Q: What does r2SCAN give for alpha-HfSb2?
A: The nearest-neighbour spacing d(Sb–Sb) is 2.92 angstrom and the closest Hf–Sb contact distance is 2.95 angstrom.

Task: estimate the r2SCAN result for Co1 Ge1 H2 Pu1 [Cmcm, #63].
Answer: closest Co–H contact distance 1.63 angstrom, closest Pu–H contact distance 2.29 angstrom and closest Co–Ge contact distance 2.51 angstrom

Task: estimate the r2SCAN result for Ge1 Ir1 Te1 [P21/c, #14] (calculated at 300 K).
Answer: phonon frequency at 50% of cumulative κ_lat (grain size 100 nm) 83 cm^-1 and phonon frequency at 90% of cumulative κ_lat (grain size 100 nm) 144 cm^-1

Q: What does r²SCAN+rVV10 with HSE06 band edges give for the trigonal SrMg2Sb2(10-11)/cubic AlSb(110) interface?
A: The barrier height for holes going from SrMg2Sb2 to AlSb is 0.117 eV and the barrier height for electrons going from AlSb to SrMg2Sb2 is -0.142 eV.

Q: What does r2SCAN give for Hf1 O2 [Pca21, #29]?
A: The bulk-to-shear modulus ratio is 1.87, the longitudinal wave velocity is 6.03 km/s, the shear-wave speed cs is 3.37 km/s, the Debye sound velocity vD is 3.75 km/s, the θ_Debye is 500 K and the minimal lattice thermal conductivity (k_min) is 1.4 W/m-K.
In experiments on Hf1 O2 (P21/c), the Debye temperature is 484 K (polycrystal, from elastic constants, from sonic-resonance elastic moduli).

Q: What does r²SCAN+U give for Sr3MnTa2O9 [P-3m1]?
A: The conduction-band effective mass is 0.97 mₑ.

Q: What does r2SCAN give for a (110)-oriented surface of O6 Pb2 Ti1 Zr1 [P4mm, #99] (top layer half a plane of Pb2O2, then ZrTiO4, from the bulk band edges)?
A: The CBM depth below vacuum is 3.01 eV.

Task: estimate the r²SCAN+U result for Ca1 Fe1 O2 [P-421m, #113].
Answer: highest phonon frequency ω_max 651 cm^-1, mean vibrational frequency 296 cm^-1, Debye temperature from the mean phonon frequency 569 K, largest gap in the phonon spectrum 0 cm^-1, zero-point energy correction 55.1 meV atom⁻¹ and cV(298 K) 0.647 J g⁻¹ K⁻¹